r2SCAN predicts that Y$_{8}$Co$_{5}$ [No. 14] has a net magnetization of 0.00 μB per atom. LDA predicts that Li$_{4}$IrO$_{4}$ [No. 87] (remark: not the ground state) has a net magnetization of 0.30 μB per atom. r2SCAN gives Pu2Tc2Ge2C [C2/m] a net magnetization of 0.00 μB per atom. r²SCAN+rVV10 predicts that Al$_{2}$TiSe$_{4}$ [No. 164] (remark: the magnetic order is undecided) has a net magnetization of 0.00 μB per atom. r2SCAN gives MnFeAl2 [P4/mmm] (+2% biaxial strain in the (100) plane) a net magnetization of 1.16 μB per atom. In the lab, unstrained MnFeAl2 (alloy, Pm-3m) shows a saturation moment per atom of 0.44 μB (2 K, SQUID). HSE06 gives Co$_{5}$NiPt$_{3}$ [No. 157] a net magnetization of 1.32 μB per atom. r²SCAN+U predicts that Ag3Ni2F7 [I4/mmm] has a net magnetization of 0.00 μB per atom. r2SCAN gives Pr$_{3}$OsSi [No. 69] (remark: 4f moments left out; the magnetic order is undecided) a net magnetization of 0.12 μB per atom. r²SCAN+U predicts that MgFe$_{2}$PaO$_{6}$ [No. 146] has a net magnetization of 0.10 μB per atom. r2SCAN predicts that KNaRuO4 [P21/m] has a net magnetization of 0.00 μB per atom. HSE06 predicts that NiCu (10$\bar{1}$1) [No. 166] (6.4 Å thick layer) has a net magnetization of 0.43 μB per atom. HSE06 predicts that CuMg2AlSe4 [I-42m] has a net magnetization of 0.00 μB per atom. r2SCAN gives Y$_{2}$ZnGeO$_{6}$ [No. 29] a net magnetization of 0.00 μB per atom. r2SCAN predicts that LiY$_{2}$IrO$_{6}$ [No. 14] has a net magnetization of 0.00 μB per atom. r²SCAN+U+rVV10 predicts that TlWOCl4 [C2/m] has a net magnetization of 0.00 μB per atom. r²SCAN+rVV10 predicts that Fr$_{2}$TcBr$_{6}$ [No. 225] has a net magnetization of 0.00 μB per atom.